Within r²SCAN+rVV10, rhombohedral Y8AsTe4Se3 (space group R-3m, rhombohedral) is found to have a field gradient Vzz (As) of -0.22 ×10²¹ V/m², a field gradient's asymmetry (As) of 0.00, a quadrupole coupling size (As) of 1.68 MHz, a highest NQR line (As) of 0.838 MHz, a field gradient Vzz (Se) of 0.93 ×10²¹ V/m² and a field gradient's asymmetry (Se) of 0.78. Within PBEsol, tetragonal SrAuAl3 (space group I4mm, tetragonal) is found to have a density of states within about 0.2 eV of the Fermi level of 0.378 states/eV per atom, a shear modulus (Hill average) of 39.41 GPa, a Young's modulus (Hill average) of 100.3 GPa, an elastic constant C11 of 121.4 GPa, an elastic constant C12 of 31.96 GPa and an elastic constant C13 of 60.62 GPa. Within r²SCAN, monoclinic ZrMn5Al7 (space group Cm, monoclinic) is found to have an elastic constant (C44) of 71.3 GPa, an elastic constant (C55) of 82.3 GPa, an elastic constant (C66) of 63.6 GPa, an elastic constant (C15) of 26.4 GPa, an elastic constant (C25) of -9.0 GPa and an elastic constant (C35) of 5.3 GPa. Within r²SCAN, rhombohedral Ba2Pt6BAs (space group R-3m, rhombohedral) is found to have a quadrupole coupling size (B) of 0.581 MHz, a highest NQR line (B) of 0.290 MHz, a field gradient Vzz (As) of -3.13 ×10²¹ V/m², a field gradient's asymmetry (As) of 0.00, a quadrupole coupling size (As) of 23.5 MHz and a highest NQR line (As) of 11.8 MHz. Within r²SCAN+rVV10, an orthorhombic bismuth sulfide (100)/cubic beryllium selenide (100) junction is found to have a work of separation of 0.49 J/m², a shortest distance across of 2.01 Å and an interface dipole of -1.26 eV. orthorhombic Ca2Pt2ZnAl (space group Ibam, orthorhombic) was studied in r²SCAN, where its wavelength (dip in reflectance) equals 400 nm and its reflectance (dip in reflectance) equals 40 %. R-3m RbHoO2(10-14) on F-43m ZnS(110) was studied in r²SCAN+rVV10, where its work of separation equals 0.686 J/m², its shortest distance across equals 1.95 Å and its interface dipole equals -2.64 eV. Within r²SCAN with HSE06 band edges, a Li_Sr center in scheelite-type strontium chromate is found to have a transition level above valence band (+1/-1) of 1.06 eV and a transition level below conduction band (+1/-1) of 2.79 eV. CdZnSe2 (space group P-4m2) was studied in HSE06 + SOC, where its undoped Seebeck coefficient with scattering by density of states (900 K) equals -962 μV/K. orthorhombic Ni6Pd2Sn3Sb (space group Pmm2, orthorhombic) was studied in HSE06, where its volume equals 16.0 Å³ per atom. tetragonal Ac3O4I (space group P4/mmm, tetragonal) was studied in r²SCAN, where its rms displacement at 298 K (Ac, c) equals 0.086 Å, its rms displacement at 298 K (Ac, perpendicular to c) equals 0.075 Å, its rms displacement at 298 K (O, c) equals 0.110 Å, its rms displacement at 298 K (O, perpendicular to c) equals 0.086 Å, its rms displacement at 298 K (I, c) equals 0.136 Å and its rms displacement at 298 K (I, perpendicular to c) equals 0.149 Å. hexagonal Y6FeSn2 (space group P-62m, hexagonal) was studied in r²SCAN + SOC, where its spin magnetisation equals 0.05 T. orthorhombic Co5RhGa6 (space group Cmmm, orthorhombic) was studied in r²SCAN, where its mean Bader charge (Co) equals -0.29 e, its mean Bader charge (Rh) equals -0.86 e and its mean Bader charge (Ga) equals 0.38 e. tetragonal C10H16 (space group P-42_1c, tetragonal) was studied in r²SCAN+rVV10, where its distance to the next valence band equals 0.00 eV. Within r²SCAN, the (110) surface of SrCu9Sn4 (space group I4/mcm) is found to have a surface energy of 1.08 J/m². triclinic CaV4O4(PO4)4 (space group P-1, triclinic) was studied in r²SCAN+U, where its other spins edge below the valence band top equals 1.42 eV and its other spins edge above the conduction band bottom equals 0.38 eV. O on P's site in pseudocubic Si3P4 (space group P-43m) was studied in HSE06, where its transition level above valence band (+1/0) equals 0.63 eV, its transition level below conduction band (+1/0) equals 0.39 eV, its transition level above valence band (0/-1) equals 0.92 eV and its transition level below conduction band (0/-1) equals 0.09 eV. Within r²SCAN+rVV10 with HSE06 band edges, a v_S center in monoclinic Ag2HgGeTeS3 (space group Cm, monoclinic) (site 4b at 0.35 0.28 0.23) (remark: further charges may be stable) is found to have a transition level above valence band (+2/0) of 0.17 eV and a transition level below conduction band (+2/0) of 0.63 eV. Ba7Nb(BO3)6 (space group R-3) was studied in r²SCAN, where its mean Bader charge (Ba) equals 1.63 e, its mean Bader charge (Nb) equals 2.53 e, its mean Bader charge (B) equals 2.39 e and its mean Bader charge (O) equals -1.57 e. CaZn13 (space group Fm-3c) was studied in r²SCAN, where its mean Bader basin volume (Ca) equals 15.4 Å³ and its mean Bader basin volume (Zn) equals 15.5 Å³. tetragonal TiCoIrGe (space group I-4m2, tetragonal) was studied in r²SCAN (remark: metallic, and in good metals electrons carry most of the heat), where its bulk over shear modulus equals 2.82, its longitudinal sound speed equals 5.44 km/s, its transverse sound speed equals 2.67 km/s, its mean sound speed equals 3.00 km/s, its Debye temperature equals 377 K and its minimum lattice thermal conductivity equals 1.1 W/(m K). trigonal Hf3VC2Si2 (space group P3m1, trigonal) was studied in r²SCAN, where its computed band gap equals 0.00 eV. tetragonal LaAgIn3 (space group I4mm, tetragonal) was studied in r²SCAN, where its interband ε2 (3 eV) equals 17 and its interband ε2 (5 eV) equals 4.8. Within r²SCAN+rVV10, a marcasite-type nickel diantimonide (010)/orthorhombic magnesium germanium nitride (010) junction is found to have a shortest distance across of 2.11 Å and an interface dipole of 0.71 eV. Within r²SCAN+rVV10, monoclinic K2GeSe3 (space group P2_1/c, monoclinic) is found to have a shear modulus of 6 GPa and a Young's modulus of 15 GPa. orthorhombic Zr2Fe2Al (space group Cmmm, orthorhombic) was studied in r²SCAN, where its site moments (Zr) equals -0.30 μB and its site moments (Fe) equals 2.22 μB. beta-Ni3Sb (space group Fm-3m, cubic) was studied in r²SCAN, where its formation energy equals -0.06 eV per atom. In experiments on Ni3Sb (δ, Pmmn), the formation enthalpy is -75.3 kJ/mol. monoclinic BaAlH4I (space group C2/m, monoclinic) was studied in r²SCAN, where its energy above hull equals 28 meV/atom, its cohesive energy equals 2.98 eV/atom, its density equals 3.46 g/cm³ and its formation energy with spin-orbit coupling equals -0.656 eV/atom. Within r²SCAN0, hexagonal rhenium diboride (space group P6_3/mmc, hexagonal) is found to have an elastic constant C33 of 1158 GPa, an elastic constant C44 of 301 GPa and an elastic constant C66 of 266 GPa. Experiment gives it a C33 of 1023 GPa (hexagonal ReB2 type, 295 K, resonant ultrasound spectroscopy), a C44 of 269 GPa (hexagonal ReB2 type, 295 K, resonant ultrasound spectroscopy) and a C66 of 241 GPa (hexagonal ReB2 type, 295 K, resonant ultrasound spectroscopy). Within r²SCAN, orthorhombic La2NiRhZn4 (space group Amm2, orthorhombic) is found to have a unscreened plasma energy of free electrons of 3.95 eV, a least unscreened plasma energy over polarisations of 3.14 eV, a lowest plasmon of 12.12 eV, a sunlight absorbed by an opaque piece of 42 %, a daylight through a 10 nm film of 22 % and a width of hyperbolic range of 0.00 eV. Within r²SCAN, tetragonal Ba7SrTi8O24 (space group I4mm, tetragonal) is found to have a distance to the next valence band of 0.01 eV. Electrons in Rb2PdI2Br4 (space group I4/mmm) was studied in HSE06 + SOC, where its Seebeck coefficient at 300 K (doping 1e+18 per cm³) equals -415 μV/K, its Seebeck coefficient at 300 K (doping 1e+19 per cm³) equals -225 μV/K, its Seebeck coefficient at 300 K (doping 1e+20 per cm³) equals -85 μV/K and its Seebeck coefficient at 300 K (doping 1e+21 per cm³) equals -25 μV/K.